Formula & Symmetry & Theory & Orientationally averaged CLTE at T = 300 K calculated with HSE06 [ppm/°C] & Mean α$_L$ (HSE06, 300–1000 K) [ppm/°C] & HSE06 Grüneisen parameter γ at 300 K & Rate of pressure rise with temperature at constant volume (HSE06, 300 K) [MPa/K] & HSE06 bulk modulus (Reuss average) at 300 K [GPa] & Constant-pressure heat capacity C$_p$ at 300 K (HSE06) [J/(mol K)] & experiment \\
\hline
orthorhombic AlNbO$_3$ & Pmn2$_1$ & first-order quasi-harmonic phonons in HSE06 (with r2SCAN's k-mesh correction) & 2.7 & 4.2 & 0.45 & 1.16 & 144.9 & 84.5 & - \\
orthorhombic perovskite scandium aluminate (ScAlO3) & - & first-order quasi-harmonic phonons in HSE06 (with r2SCAN's k-mesh correction) & 7.3 & 9.1 & 1.53 & 4.75 & 215.6 & 88.5 & linear thermal expansion coefficient 9 10⁻⁶/K (283 to 1373 K, high-temperature X-ray powder diffraction), bulk modulus 218 GPa (GdFeO3-type perovskite, isothermal, from high-pressure compression) \\
orthorhombic Zr$_4$InC$_2$ & Cmcm & first-order quasi-harmonic phonons in HSE06 (with r2SCAN's k-mesh correction) & 6.7 & 7.48 & 1.48 & 3.08 & 150.1 & 152.6 & - \\
zircon-type YAsO4 & I41/amd & first-order quasi-harmonic phonons in HSE06 (with r2SCAN's k-mesh correction) & 4.3 & 5.4 & 0.72 & 1.66 & 126.5 & 109.8 & bulk modulus 142 GPa (zircon, powder, 300 K, high-pressure XRD), heat capacity 120.75 J/(mol K) (single crystal, 298.15 K) \\
rhombohedral MgZnSiO$_4$ & R3 & first-order quasi-harmonic phonons in HSE06 (with r2SCAN's k-mesh correction) & 1.4 & 3.0 & 0.23 & 0.51 & 123.5 & 119.0 & - \\
trigonal Al$_2$Ta$_6$O$_{11}$ & P$\bar{3}$m1 & first-order quasi-harmonic phonons in HSE06 (with r2SCAN's k-mesh correction) & 3.9 & 5.0 & 0.96 & 2.54 & 217.5 & 353 & - \\
orthorhombic Y$_4$Ni$_3$Zn & Pmm2 & first-order quasi-harmonic phonons in HSE06 (with r2SCAN's k-mesh correction) & 12.7 & 13.2 & 1.39 & 2.70 & 68.8 & 200.0 & - \\
cubic MgHf$_3$N$_4$ & Pm$\bar{3}$m & first-order quasi-harmonic phonons in HSE06 (with r2SCAN's k-mesh correction) & 6.4 & 7.6 & 1.73 & 4.92 & 253.2 & 156.8 & - \\
Pm3Pd20P6 & Fm-3m & first-order quasi-harmonic phonons in HSE06 (with r2SCAN's k-mesh correction) & 13.5 & 14.1 & 2.56 & 6.40 & 151.4 & 713 & - \\
triclinic Sr$_3$Ga$_4$O$_9$ & P$\bar{1}$ & first-order quasi-harmonic phonons in HSE06 (with r2SCAN's k-mesh correction) & 7.2 & 8.4 & 0.81 & 1.71 & 78.8 & 315 & - \\
GaGePN4 & R3 & first-order quasi-harmonic phonons in HSE06 (with r2SCAN's k-mesh correction) & 1.6 & 3.0 & 0.47 & 1.02 & 211.7 & 106.4 & - \\
rhombohedral YAgO$_2$ & R$\bar{3}$m & first-order quasi-harmonic phonons in HSE06 (with r2SCAN's k-mesh correction) & 4.7 & 5.9 & 0.74 & 1.55 & 108.1 & 83.6 & - \\
scheelite strontium tungstate (SrWO4) & - & first-order quasi-harmonic phonons in HSE06 (with r2SCAN's k-mesh correction) & 13.8 & 14.8 & 1.28 & 2.71 & 62.9 & 115.8 & linear thermal expansion coefficient 10 10⁻⁶/K (scheelite, single crystal, along b), bulk modulus 63 GPa (scheelite, powder, ADXRD in diamond-anvil cell), heat capacity 125.5 J/(mol K) (298 K) \\
orthorhombic Ca$_3$Sn$_2$O$_7$ & Cmc2$_1$ & first-order quasi-harmonic phonons in HSE06 (with r2SCAN's k-mesh correction) & 8.2 & 9.6 & 1.39 & 3.50 & 140.2 & 241 & - \\
Be2C & Fm-3m & first-order quasi-harmonic phonons in HSE06 (with r2SCAN's k-mesh correction) & 6.7 & 10.5 & 1.31 & 4.08 & 202.1 & 38.1 & linear thermal expansion coefficient 10.5 10⁻⁶/K (293 to 873 K), heat capacity 43.3 J/(mol K) (298 K) \\
LiBe2GaSe4 & I-4 & first-order quasi-harmonic phonons in HSE06 (with r2SCAN's k-mesh correction) & 8.5 & 10.1 & 0.86 & 1.53 & 59.2 & 171.2 & - \\